Simulation summary

Task: estimate the HSE06 result for the Br interstitial (Br_i) in glassy N57.14Si42.86 (⟨…⟩ over sites) (remark: this method failed its lab check in oxides; a learned potential made the glass).
Answer: (+/0) defect level above the top of the valence band 1.27 eV, (+/0) defect level below the bottom of the conduction band 2.94 eV, (0/-) defect level above the top of the valence band 1.19 eV, (0/-) defect level below the bottom of the conduction band 3.02 eV, (+/-) defect level above the top of the valence band 1.23 eV and (+/-) defect level below the bottom of the conduction band 2.98 eV

Task: estimate the rMS-RPBEl result for the (1 0 0) surface plane of tetragonal AgAlHg2Se4 (space group I-42m) (15.0 Å slab).
Answer: surface ionisation energy 5.87 eV

Q: What does r2SCAN+rVV10 with HSE06 band edges give for CaCO3(10-11) on a CdP2(110) substrate, fit 2?
A: The VBM of CaCO3 relative to CdP2 is -2.99 eV and the CBM of CaCO3 relative to CdP2 is 2.03 eV.

Q: What does PBEsol+U give for wurtzite ZnSe (space group P63mc) (+1% uniaxial strain along [11-20], other dimensions held) (remark: without LO-TO splitting)?
A: The maximum zone-center phonon frequency (no LO-TO splitting) is 211 cm-1.
In experiments on unstrained ZnSe (zinc blende, F-43m), the highest zone-centre phonon is 205 cm⁻¹ (powder, 300 K, Raman scattering).